TiCl₂ (Fm3̄m) / DFT-PBEsol / minimum optical phonon frequency ω_min at the Γ point (imaginary modes negative) 193.1 cm⁻¹
shandite-type Pd₃Tl₂S₂ / r²SCAN+rVV10 / density 9.54 g cm⁻³ / decomposition energy ΔEd (compound minus competing phases) -29 meV per atom / cohesive energy per atom 3.88 eV atom⁻¹ / density of states at the Fermi level 0.46 per eV per atom
Ag₂TaNbO₆ (R3) / DFT (r2SCAN) (remark: without LO-TO splitting) / ω_max(Γ) 908 cm⁻¹
MoFeP (P6̄2m) / DFT-PBE / density 8.29 g cm⁻³ / decomposition energy ΔEd (compound minus competing phases) 37 meV per atom / cohesive energy per atom 5.48 eV atom⁻¹ / density of states at the Fermi level 0.99 per eV per atom
Pb₂Sm₂O₇ (Fd3̄m) / DFT (r2SCAN) (remark: 4f levels left out) / calculated Eg (direct) 1.47 eV
WMo₃S₇Se (P3m1), +2% biaxial strain in the (0001) plane / DFT-PBEsol (remark: doubtful: the gap is so narrow that the bands may be inverted) / directional harmonic mean hole mass ⟨1/mh*⟩⁻¹ 0.781 m₀
RuIr (P4/mmm), on the lattice of NbIr / DFT-PBEsol / DOS within ~0.2 eV of EF 1.147 states/eV per atom / mean Fermi velocity ⟨vF⟩ 5.806 10⁵ m/s
AuCuFe2As2 (P-4m2) / DFT (LDA) / calculated band gap 0.00 eV
ZnGa6SiN8 (P-42m), +3.6% shear strain between [110] and [001] / AM05 / calculated minimum direct band gap 1.761 eV
MgZnO₂ (P4/mmm), -2.4% uniaxial strain along [110] / DFT-PBE / minimum optical phonon frequency ω_min at the Γ point (imaginary modes negative) 166.1 cm⁻¹ / mean electronic dielectric constant ε∞ 4.278
α-ThSi2-type LaGe2 (I41/amd) / r²SCAN+rVV10 / maximum directional plasma frequency ωp,max 4.88 eV / intermediate plasma frequency ωp normalized to the smallest ωp 1.0
rhombohedral YOCl / DFT (r2SCAN) / VB1–VB2 splitting at the VBM 0.49 eV / minimum energy separation to the next conduction band for states near the CBM 1.41 eV / minimum splitting between the top two valence bands near the VBM 0.39 eV / larger of mean me* and mean mh* at the r²SCAN level 2.38 m₀ / r2SCAN ratio of the larger to the smaller of the average electron and hole effective masses 1.82
LaI2 (I4/mmm) / r²SCAN+rVV10 / bulk modulus B 26 GPa
Na₅LuW₄O₁₆ (I4₁/a) / DFT (r2SCAN) / ion-clamped dielectric constant 3.06 / frequency of the softest optical mode at the Brillouin-zone center 55 cm⁻¹ / wavenumber of the highest vibrational mode at the Brillouin zone center with TO–LO splitting 956 cm⁻¹
Y₂Ti₃O₉ (Pna2₁) / DFT (r2SCAN) / density 4.60 g cm⁻³ / decomposition energy ΔEd (compound minus competing phases) 27 meV per atom / cohesive energy per atom 6.98 eV atom⁻¹
scheelite-type CaMoO4 (I41/a) / r²SCAN+rVV10 / enthalpy of formation -2.79 eV atom⁻¹; vs experimental value: formation enthalpy = -1541.4 kJ/mol (single crystal, 298 K)
LiRh₆BeP₃ (P6̄m2) / DFT (r2SCAN) / average volume per atom 13.2 Å^3/atom
cubic LuH₂, +1.5% biaxial strain in the (001) plane / DFT-PBEsol / ρ(300 K) 12.2 micro-ohm cm; vs experimental value: unstrained LuH2 (cubic fluorite, Fm-3m): resistivity = 9.3 μΩ cm (295 K, four-probe resistivity)
CsKMg₂F₆ (P4/mmm) / DFT (r2SCAN) / r2SCAN full-QHA average linear CTE at 300 K 22.5 ppm/°C / fraction of the positive contribution to thermal expansion canceled by modes with negative Grüneisen parameters at 300 K (r2SCAN) 0.0 %
rock-salt LaS / DFT (r2SCAN) / DOS within ~0.2 eV of EF 0.552 states/eV per atom / mean Fermi velocity ⟨vF⟩ 7.264 10⁵ m/s / direction-averaged Drude plasma frequency 5.841 eV / direction-averaged ρλ 11.25 10⁻¹⁶ Ω m²
In₂AlAs₃ (Imm2) / DFT-PBEsol / bulk modulus B 61 GPa
BaPbHf₂O₆ (P4/mmm) / GW (G₀W₀@PBE) / calculated band gap 4.08 eV
D022 NbAl₃ (I4/mmm), -2% uniaxial strain along [110] / PET-MAD-S 1.6 (machine-learned potential) / minimum optical phonon frequency ω_min at the Γ point (imaginary modes negative) 183.2 cm⁻¹
KI (Fm-3m), at 4 GPa / HSE06@PBE / calculated minimum direct band gap 5.489 eV; vs experimental value: KI (Fm-3m) at ambient pressure: optical gap = 5.8 eV (lowest absorption peak)